Computed values

## La₂PdZn₃ (Pmm2, no. 25)
r²SCAN results
hull distance: 20 meV per atom
cohesive energy per atom: 3.27 eV per atom
density of states at the Fermi level: 0.70 per eV per atom
γ_bare: 9.90 mJ/(mol K²)
density: 7.07 g/cm³

## rock-salt ScAs (Fm-3m)
a learned potential, quasi-harmonic to first order, at constant pressure, without any electrons' part, on a structure that the potential relaxed and DFT didn't results
constant-pressure heat capacity at 300 K from a machine-learning potential: 46.8 J/(mol K)

## K2FeF5 (C2/m)
r2SCAN+U results
phonon contribution to the entropy (T = 50 K): 20.8 J/(mol K)
phonon contribution to the entropy (T = 100 K): 72.0 J/(mol K)
phonon contribution to the entropy (T = 200 K): 162.4 J/(mol K)
phonon contribution to the entropy (T = 298 K): 228.8 J/(mol K)
phonon contribution to the entropy (T = 600 K): 359.2 J/(mol K)
phonon contribution to the entropy (T = 1000 K): 458.4 J/(mol K)

## MoPtTiV (F4̄3m, no. 216)
r²SCAN results
hull distance: 91 meV per atom
cohesive energy per atom: 5.65 eV per atom
density of states at the Fermi level: 1.16 per eV per atom
γ_bare: 10.92 mJ/(mol K²)
density: 10.9 g/cm³
heat of formation with spin-orbit effects included: -0.493 eV per atom

## C₃P₂Sc₈ (C2/m, no. 12)
r²SCAN results
hull distance: 106 meV per atom
cohesive energy per atom: 5.60 eV per atom
density of states at the Fermi level: 0.58 per eV per atom
γ_bare: 17.8 mJ/(mol K²)
density: 3.14 g/cm³

## MoS₂Se₂V (R3m, no. 160)
PBEsol+DMFT results
electronic specific-heat coefficient γ: 13.974 mJ/(mol K²)

## AlHfNb (Imma, no. 74)
PBEsol+DMFT results
electronic specific-heat coefficient γ: 6.870 mJ/(mol K²)

## NiSiZr₂ (Pmmn, no. 59)
PBEsol+DMFT results
electronic specific-heat coefficient γ: 10.556 mJ/(mol K²)

## ζ-Fe2N-type ditungsten carbide (W2C)
r²SCAN results
isochoric heat capacity CV at T = 50 K: 16.8 J/(mol K)
isochoric heat capacity CV at T = 100 K: 36.0 J/(mol K)
isochoric heat capacity CV at T = 200 K: 50.4 J/(mol K)
isochoric heat capacity CV at T = 298 K: 59.1 J/(mol K)
isochoric heat capacity CV at T = 600 K: 69.6 J/(mol K)
isochoric heat capacity CV at T = 1000 K: 72.9 J/(mol K)

## Pd3Au2In2 (R-3m)
r²SCAN results
hull distance: 67 meV per atom
cohesive energy per atom: 3.80 eV per atom
density of states at the Fermi level: 0.31 per eV per atom
γ_bare: 5.18 mJ/(mol K²)
density: 12.79 g/cm³
heat of formation with spin-orbit effects included: -0.382 eV per atom

## orthorhombic bismuth metasilicate (Bi2SiO5) (Cmc2₁, no. 36)
a learned potential, harmonic, on a structure that the potential relaxed and DFT didn't results
ω_upper/ω_lower of the lowest phonon gap (MLIP, 1 if none): 1.26
MLIP zero-point energy E_ZPE: 69.3 meV per atom
vibrational contribution to the entropy at T = 298 K (ML potential): 182.4 J/(mol K)

## Ca3Au4Al7 (C2/m)
r²SCAN results
hull distance: 16 meV per atom
cohesive energy per atom: 3.84 eV per atom
density of states at the Fermi level: 0.35 per eV per atom
γ_bare: 11.6 mJ/(mol K²)
density: 6.69 g/cm³
heat of formation with spin-orbit effects included: -0.645 eV per atom

## La₂MgO₆Pt (P2₁/c, no. 14)
r²SCAN results
phonon contribution to the entropy (T = 50 K): 15 J/(mol K)
phonon contribution to the entropy (T = 100 K): 56 J/(mol K)
phonon contribution to the entropy (T = 200 K): 141 J/(mol K)
phonon contribution to the entropy (T = 298 K): 213 J/(mol K)
phonon contribution to the entropy (T = 600 K): 366 J/(mol K)
phonon contribution to the entropy (T = 1000 K): 488 J/(mol K)

## As₄S₃SiY₈ (R3̄m, no. 166)
r²SCAN results
hull distance: 11 meV per atom
cohesive energy per atom: 5.53 eV per atom
density of states at the Fermi level: 0.22 per eV per atom
γ_bare: 8.2 mJ/(mol K²)
density: 5.01 g/cm³

## rutile-type ruthenium dioxide (RuO2), shear strain of +4.5% between the [100] and [001] directions
PBEsol+DMFT results
electronic specific-heat coefficient γ: 14.091 mJ/(mol K²)
lab value: RuO2 (P42/mnm): Sommerfeld coefficient 5.13 mJ/(mol K²) (from 1.1 to 10 K, from the heat capacity, on a single crystal)

## Y2Ni5Ge3 (Cmc21)
r²SCAN results
hull distance: 48 meV per atom
cohesive energy per atom: 4.90 eV per atom
density of states at the Fermi level: 0.71 per eV per atom
γ_bare: 16.6 mJ/(mol K²)
density: 7.49 g/cm³

## glassy Hf₀.₆Zr₀.₂₈Ti₀.₁₂O₂
r2SCAN+rVV10 results
remark: a learned potential made the glass
phonon entropy Sph (T = 300 K): 2.33 k_B per atom
zero-point energy per atom: 68.8 meV per atom

## KNa₃O₅W (C2/m, no. 12)
r²SCAN results
isochoric heat capacity CV at T = 50 K: 41 J/(mol K)
isochoric heat capacity CV at T = 100 K: 100 J/(mol K)
isochoric heat capacity CV at T = 200 K: 168 J/(mol K)
isochoric heat capacity CV at T = 298 K: 201 J/(mol K)
isochoric heat capacity CV at T = 600 K: 234 J/(mol K)
isochoric heat capacity CV at T = 1000 K: 244 J/(mol K)

## Ir2PdGa (P4/mmm)
PBEsol+DMFT results
electronic specific-heat coefficient γ: 6.856 mJ/(mol K²)

## AuSn-based alloy with site fractions of 4/10 Zn on the Au sublattice and 4/10 Al on the Sn sublattice
r²SCAN results
remark: it fails the test of stability
reaction volume change ΔV/V0 (elements → compound): 5.14 %
enthalpy of formation: -0.1633 eV/atom
ΔE vs. competing phases: 0.0980 eV/atom

## AgBiLaO (P4/nmm, no. 129)
r²SCAN results
hull distance: 77 meV per atom
cohesive energy per atom: 4.73 eV per atom
density of states at the Fermi level: 0.24 per eV per atom
γ_bare: 2.28 mJ/(mol K²)
density: 8.33 g/cm³
heat of formation with spin-orbit effects included: -1.766 eV per atom

## defect stannite zinc gallium selenide (ZnGa2Se4)
r²SCAN results
isochoric heat capacity CV at T = 50 K: 56.7 J/(mol K)
isochoric heat capacity CV at T = 100 K: 113.4 J/(mol K)
isochoric heat capacity CV at T = 200 K: 154.0 J/(mol K)
isochoric heat capacity CV at T = 298 K: 164.5 J/(mol K)
isochoric heat capacity CV at T = 600 K: 172.2 J/(mol K)
isochoric heat capacity CV at T = 1000 K: 173.6 J/(mol K)
lab value: ZnGa2Se4 (phase not stated): heat capacity 166.6 J/(mol K) (300 K, smoothed values)

## Ca₂Pt₄Y₃ (P2₁/c, no. 14)
r²SCAN results
hull distance: 23 meV per atom
cohesive energy per atom: 5.51 eV per atom
density of states at the Fermi level: 0.53 per eV per atom
γ_bare: 11.16 mJ/(mol K²)
density: 8.82 g/cm³
heat of formation with spin-orbit effects included: -1.113 eV per atom

## Ni₂Ga with 3 of 16 Ni atoms replaced by Pt
r²SCAN results
reaction volume change ΔV/V0 (elements → compound): -13.6 %
enthalpy of formation: -0.374 eV/atom
ΔE vs. competing phases: 0.017 eV/atom